DFT results

(01-11) Hf2N2Se surface [P-3m1] / r²SCAN / surface formation energy: 1.02 J/m2
NdY3S6 [P2_1/m] / HSE06 (remark: 4f levels left out) / calculated minimum direct band gap: 1.40 eV / calculated band gap including spin-orbit coupling: 1.39 eV
La4Ga2O9 [P21/c] / r²SCAN / percentage lattice strain Δa/a at 1% volume dilatation: 0.30 / axial strain εb (%) at a volume strain of 1%: 0.25 / percentage lattice strain Δc/c at 1% volume dilatation: 0.45
Sc4Co2NiIr [R-3m] / r²SCAN / scandium 3d occupation number per atom: 2.0 / centre of gravity of the occupied Sc 3d states with respect to the Fermi energy: -2.10 eV / cobalt 3d occupation number per atom: 7.9 / centre of gravity of the occupied Co 3d states with respect to the Fermi energy: -1.82 eV / nickel 3d occupation number per atom: 8.8 / centre of gravity of the occupied Ni 3d states with respect to the Fermi energy: -2.32 eV
MnSbS2Br [C2/m] / r²SCAN+rVV10 shifted to the HSE06 gap / refractive index at 589 nm at 29° to the c axis: 2.81 / n(589 nm) at 31° from the a axis: 3.22 / principal refractive index at 589 nm approximately along b*: 3.27
Mg2CdSb2 [P4_2/nmc], temperature: 300 / Boltzmann equation in r²SCAN+rVV10 / directionally averaged lattice thermal conductivity κL at 300 K from the r2SCAN phonon BTE: 1.31 W/(m K) / lowest directional κL at 300 K (r2SCAN, phonon BTE): 1.14 W/(m K) / anisotropy factor κ_lat(max)/κ_lat(min) at T = 300 K from the BTE with the r2SCAN meta-GGA: 1.22 / r2SCAN+vdW average phonon linewidth-to-frequency ratio at 300 K: 2.8 % / wave-like tunneling fraction of the lattice thermal conductivity at 300 K from r2SCAN with van der Waals corrections: 13 %
Pd2BiSb [P-6m2] / r²SCAN / C_abs/V of a small sphere in water (400–700 nm): 21 μm²/μm³ / C_abs/V of a small sphere in water (700–1350 nm): 2.9 μm²/μm³
TaMn2Pd9 [P4/mmm] / r²SCAN (remark: metallic, and in good metals electrons carry most of the heat) / bulk-to-shear modulus ratio: 2.55 / longitudinal sound velocity: 4.82 km s⁻¹ / transverse elastic wave velocity vt: 2.45 km s⁻¹ / mean sound velocity vm: 2.75 km s⁻¹ / θ_Debye: 331 K / amorphous limit of the lattice thermal conductivity: 0.89 W/(m K)
SmZnSn [P6_3/mmc], 119Sn Mössbauer spectrum / r²SCAN / Sn Mössbauer shift δ (w.r.t. CaSnO3 or SnO2): 1.71 mm/s / electric quadrupole splitting at the tin nucleus: 0.39 mm/s / electric field gradient Vzz at Sn: -4.74 ×10²¹ V/m² / electric field gradient asymmetry η at the tin nucleus: 0.00
La4RhSe3 [Cmmm] / r²SCAN+rVV10 / ⟨q_Bader⟩(La): 1.54 e / ⟨q_Bader⟩(Rh): -1.88 e / ⟨q_Bader⟩(Se): -1.43 e
Ba2PtSe [R-3m], temperature: 300 K / r²SCAN+rVV10 / lattice heat conductivity: 2.9 W/(m K) / lattice thermal conductivity without isotope scattering: 2.9 W/(m K) / κph with boundary scattering for 100 nm grains: 2.3 W/(m K) / lattice thermal diffusivity: 2.4 mm²/s / ρc_v: 1.20 MJ/(m³ K) / heat-capacity-weighted anharmonic phonon linewidth as a percentage of frequency: 1.3
ZrPtNi4 [F-43m], neutral V_Ni center, 24-atom host supercell / HSE06 / density of electronic states g(E) within roughly 0.4 eV on either side of the Fermi level: 0.371 states/eV per atom / spin polarisation in the vicinity of the Fermi level: -8.38 % / total magnetic moment per cell: 8.088 μB / largest on-site spin moment: 0.829 μB
MgGaO(BO3) [Pnma], at 300 K / r²SCAN / lattice thermal conductivity along the a axis within a single 100 nm grain: 3.9 W/(m K) / b-axis κph within one 100 nm crystallite: 7.6 W/(m K) / intragrain lattice thermal conductivity along c for a grain size of 100 nm: 4.3 W/(m K)
δ-GaSe [P63mc], Se vacancy, site 2b at 1/3 2/3 0.61 / r²SCAN+rVV10 with HSE06 band edges / zero-phonon line for hole capture in charge state -1: 1.04 eV / reorganisation energy λ for hole capture by a centre of charge -1: 0.39 eV / mean phonon energy ħω for hole capture at q = -1: 18 meV / Huang–Rhys factor S (lower bound, hole capture, q = -1): 21.5 / classical barrier for nonradiative hole capture in charge state -1: 0.27 eV / peak photon energy emitted if hole capture by the -1 charge state is radiative: 0.65 eV
InP2S6 [R3] / r²SCAN+rVV10 / shortest P–S bond length: 2.01 Å / shortest In–S bond length: 2.64 Å
Sr4Ga3Ge [Pmm2] / vdW-DF-C09 / density of electronic states g(E) within roughly 0.4 eV on either side of the Fermi level: 0.653 states/eV per atom
BaCa2Mg3 [P4/mmm] / r²SCAN (remark: metallic, and in good metals electrons carry most of the heat) / bulk-to-shear modulus ratio: 2.49 / longitudinal sound velocity: 3.81 km s⁻¹ / transverse elastic wave velocity vt: 1.95 km s⁻¹ / mean sound velocity vm: 2.18 km s⁻¹ / θ_Debye: 199 K / amorphous limit of the lattice thermal conductivity: 0.40 W/(m K)
AcInF6 [R-3m], at 8 GPa / r²SCAN+D3(BJ)-ATM+SOC / calculated energy band gap: 6.24 eV
YCu2Ge [Cmcm] / r²SCAN / intraband plasma frequency: 4.17 eV / square root of the mean-square Fermi velocity: 4.97 ×10⁵ m/s / product of electrical resistivity ρ and carrier mean free path λ: 15.5 ×10⁻¹⁶ Ω m² / lowest free-carrier plasma energy: 3.34 eV / highest plasma frequency ωp in any direction: 4.99 eV / resistivity scaling figure of merit ρλ for the best axis: 11.5 ×10⁻¹⁶ Ω m²
MgCd3SeTe2S [Pm] / WC / volume: 29.5 Å³ per atom
YTaO4 [P21/c] / r²SCAN / modulus of rigidity: 93.2 GPa / elastic modulus (E): 241 GPa / Poisson ratio (ν): 0.29 / mass density: 7.06 g cm⁻³ / bulk modulus of elasticity: 189 GPa / universal anisotropy factor AU: 2.0 [expt.: YTaO4 (P2/c): Young's modulus 182 GPa (film, nanoindentation); YTaO4 (phase not stated): density 7.5 g/cm³ (Nb-activated phosphor)]
dititanium carbide (Ti2C) [Cmcm], fixed Ti2O cell / PBEsol / total EPC strength λ: 0.339 / electronic mean free path ℓ at 300 K: 5.778 nm
Sr2Cu3Ge5 [Ibam] / r²SCAN / C_abs/V of a small sphere in water (400–700 nm): 16 μm²/μm³ / C_abs/V of a small sphere in water (700–1350 nm): 5.9 μm²/μm³
Al2Si2O7 [C2/m] / r²SCAN / electric field gradient Vzz at Al: 2.30 ×10²¹ V/m² / electric field gradient asymmetry η at the aluminum nucleus: 0.20 / Al quadrupolar coupling constant CQ (absolute value): 8.16 MHz / position of the highest-frequency peak in the aluminum NQR spectrum: 2.43 MHz / electric field gradient Vzz at Si: 2.32 ×10²¹ V/m² / electric field gradient asymmetry η at the silicon nucleus: 0.03
Ca2Pd4CuSb3 [P-4m2] / r²SCAN / formation energy per atom: -0.70 eV/atom
W3MoSe8 [P-6m2] / HSE06+SOC / undoped electrical conductivity over relaxation time along the a axis at 600 K: 3.3e-05 ×10¹⁸ per Ω m s / undoped electrical conductivity over relaxation time along the a axis at 900 K: 0.0045 ×10¹⁸ per Ω m s
La2WO6 [P212121], at 300 K / r²SCAN / lattice thermal conductivity along the a axis within a single 100 nm grain: 1.7 W/(m K) / b-axis κph within one 100 nm crystallite: 1.7 W/(m K) / intragrain lattice thermal conductivity along c for a grain size of 100 nm: 1.7 W/(m K)
YVSbO6 [Cc] / r²SCAN+U / Bader volume averaged over Y sites: 12.9 Å3 / Bader volume averaged over V sites: 6.8 Å3 / Bader volume averaged over Sb sites: 8.8 Å3 / Bader volume averaged over O sites: 13.8 Å3
Si-Zr-B-O-N glass (cation ratio Si:Zr:B = 76:16:8, N/(N+O) = 0.6) / r²SCAN (remark: a learned potential made the glass) / zero-frequency dielectric constant: 8.97
Li8NiMn3O12 [P2] / HSE06 / calculated energy band gap: 3.19 eV
CaFeTi(PO4)3 [R3c] / r²SCAN+U / rms atomic displacement of calcium per Cartesian direction at 298 K: 0.102 Å / rms atomic displacement of iron per Cartesian direction at 298 K: 0.071 Å / rms atomic displacement of titanium per Cartesian direction at 298 K: 0.066 Å / rms atomic displacement of phosphorus per Cartesian direction at 298 K: 0.066 Å / rms atomic displacement of oxygen per Cartesian direction at 298 K: 0.106 Å
SrTiSb [I4/mmm], (110) in-plane biaxial strain of -0.5% / MACE-MPA-0 (machine-learned potential) / strain energy Es: 0.388 meV/atom / mean in-plane normal stress in the tension-positive convention: -0.459 GPa